Computed values

[r2SCAN+rVV10] NiCl₂ (nickel(II) chloride) (P6₃mc, #186), Se substituting for Cl (Se_{Cl}) (site 2 of 2), 1 in 16: lattice constant a = 3.444 Å, lattice constant c = 11.53 Å, mean distance from the doped site to its 3 nearest neighbours = 2.404 Å, change in volume per atom = 0.509 %
[DFT (PBEsol)] hexagonal tetraphosphorus decaoxide (remark: it relaxed far from the starting structure): lattice constant a = 11.280 Å, lattice constant c = 13.814 Å; vs expt.: a = 10.29, c = 13.35 Å
[DFT (r2SCAN)] CaPdBN (P4/nmm, #129): lattice constant a = 3.767 Å, lattice constant c = 7.593 Å; vs expt.: a = 3.774, c = 7.609 Å (tetragonal)
[DFT (PBEsol)] AgInTe₂ (silver indium telluride) (P3m1, #156), +1.6% biaxial strain in the (0001) plane: lattice constant a = 4.631 Å, lattice constant c = 7.291 Å, density = 5.859 g/cm³, mean distance to the nearest neighbour = 2.759 Å, shortest distance from Te to its first shell of neighbours = 2.721 Å, longest distance from Te to its first shell of neighbours = 2.930 Å; vs expt.: unstrained AgInTe2 (chalcopyrite, I-42d): density 6.12 g/cm³ (X-ray)
[HSE06+D3] Ga₄Se₃S (P1, #1), Cm order with 39% unlike pairs: lattice constant a = 3.718 Å, lattice constant b = 6.439 Å, lattice constant c = 8.419 Å, density = 4.667 g/cm³, mean distance to the nearest neighbour = 2.411 Å
[DFT (r2SCAN)] Ga₃AlP₃As (Pm, #6), Hg substituting for Al (Hg_{Al}), 1 in 4: lattice constant a = 6.445 Å, lattice constant b = 3.877 Å, lattice constant c = 6.775 Å, mean distance from the doped site to its 4 nearest neighbours = 2.529 Å, change in volume per atom = 1.151 %
[DFT (PBEsol)] Cd₄ZnTe₅ (I4̄, #82): lattice constant a = 10.12 Å, lattice constant c = 6.407 Å
[PBE+D3] C15 HfZn₂ (Fd3̄m, #227): lattice constant a = 7.251 Å; vs expt.: a = 7.32 Å (diffraction)
[DFT (r2SCAN)] Mg2NiCu3 (R-3m), Ca substituting for Mg, 1 in 8: lattice constant a = 4.896 Å, lattice constant c = 12.16 Å, mean distance from the doped site to its 16 nearest neighbours = 2.974 Å, change in volume per atom = 2.313 %
[DFT (PBEsol)] rhombohedral double perovskite Ba₂BiTaO₆: lattice constant a = 6.072 Å, lattice constant c = 14.59 Å
[optB86b-vdW] wurtzite CdS (P63mc): lattice constant a = 4.156 Å, lattice constant c = 6.769 Å; vs expt.: a = 4.135 Å (300 K)
[rev-vdW-DF2] Sn₃S₂Te₄ (P3m1, #156), +4.5% uniaxial strain along [11-20]: lattice constant a = 4.124 Å, lattice constant c = 17.09 Å, density = 6.124 g/cm³, mean distance to the nearest neighbour = 2.864 Å, shortest distance from Te to its first shell of neighbours = 2.923 Å, longest distance from Te to its first shell of neighbours = 3.086 Å
[vdW-DF-cx] rutile iridium dioxide: lattice constant a = 4.482 Å, lattice constant c = 3.166 Å; vs expt.: a = 4.49, c = 3.14 Å (rutile)
[r2SCANh] FeOCl (ferric oxychloride) (Pmmn, #59): lattice constant a = 3.311 Å, lattice constant b = 3.755 Å, lattice constant c = 8.177 Å; vs expt.: a = 3.302, b = 3.78, c = 7.917 Å (diffraction, on the paper's own axes)
[DFT (r2SCAN)] In₅Al₂Sb₇ (Imm2, #44), As substituting for Sb (As_{Sb}) (site 3 of 4), 1 in 14: lattice constant a = 4.535 Å, lattice constant b = 31.71 Å, lattice constant c = 6.410 Å, mean distance from the doped site to its 4 nearest neighbours = 2.670 Å, change in volume per atom = -1.467 %
[DFT (r2SCAN)] Hg3Zn3Se4Te2 (Cm), at 1.5 GPa: lattice constant a = 15.69 Å, lattice constant b = 4.249 Å, lattice constant c = 10.17 Å, density = 6.964 g/cm³, mean distance to the nearest neighbour = 2.527 Å, shortest distance from Zn to its first shell of neighbours = 2.430 Å
[DFT (r2SCAN)] Ga₅N₂As₃ (R3m, #160), at 12 GPa: lattice constant a = 3.557 Å, lattice constant c = 44.24 Å, density = 6.181 g/cm³, mean distance to the nearest neighbour = 2.114 Å, shortest distance from Ga to its first shell of neighbours = 1.903 Å, longest distance from Ga to its first shell of neighbours = 2.356 Å
[DFT (r2SCAN)] ZrTi3N2 (Amm2): lattice constant a = 3.096 Å, lattice constant b = 7.000 Å, lattice constant c = 7.329 Å
[DFT (r2SCAN)] rock-salt tin(II) telluride, +1.5% uniaxial strain along [111]: lattice constant a = 6.384 Å, density = 6.289 g/cm³, mean distance to the nearest neighbour = 3.192 Å, shortest distance from Te to its first shell of neighbours = 3.192 Å, longest distance from Te to its first shell of neighbours = 3.192 Å, mean transverse strain = -0.552 %; vs expt.: unstrained SnTe (Fm-3m): density 6.45 g/cm³ (298 K); unstrained SnTe (fcc, Fm-3m): a = 6.313 Å (298 K)
[DFT (r2SCAN)] HfZrSi2Se8 (I-4): lattice constant a = 6.169 Å, lattice constant c = 13.95 Å, density = 5.991 g/cm³, mean distance to the nearest neighbour = 2.382 Å, mean distance from Si to its 4 nearest neighbours = 2.315 Å
[BEEF-vdW] euclase (BeAlSiO₄(OH)): lattice constant a = 4.690 Å, lattice constant b = 14.507 Å, lattice constant c = 4.832 Å, cell angle β = 100.43 degrees; vs expt.: c = 4.633 Å (euclase, monoclinic, single crystal, 300 K, P21/a setting, single-crystal XRD, on the paper's own axes)
[DFT (r2SCAN)] In₂Cu₃SnSb₃ (Cm, #8): lattice constant a = 14.97 Å, lattice constant b = 4.472 Å, lattice constant c = 6.488 Å, density = 7.455 g/cm³, mean distance to the nearest neighbour = 2.761 Å, β of the conventional cell = 112.0 °
[DFT (r2SCAN)] YSc2AlN4 (C2/m), +1% biaxial strain in the (010) plane: lattice constant a = 10.69 Å, lattice constant b = 3.173 Å, lattice constant c = 5.632 Å, density = 4.618 g/cm³, mean distance to the nearest neighbour = 2.201 Å, shortest distance from Sc to its first shell of neighbours = 2.188 Å
[DFT (PBEsol)] Cu₅Si (pentacopper silicide) (P6̄2m, #189): lattice constant a = 4.384 Å, lattice constant c = 4.117 Å, density = 8.379 g/cm³, mean distance to the nearest neighbour = 2.506 Å; vs expt.: Cu5Si (γ, β-Mn type, P4132): density 7.94 g/cm³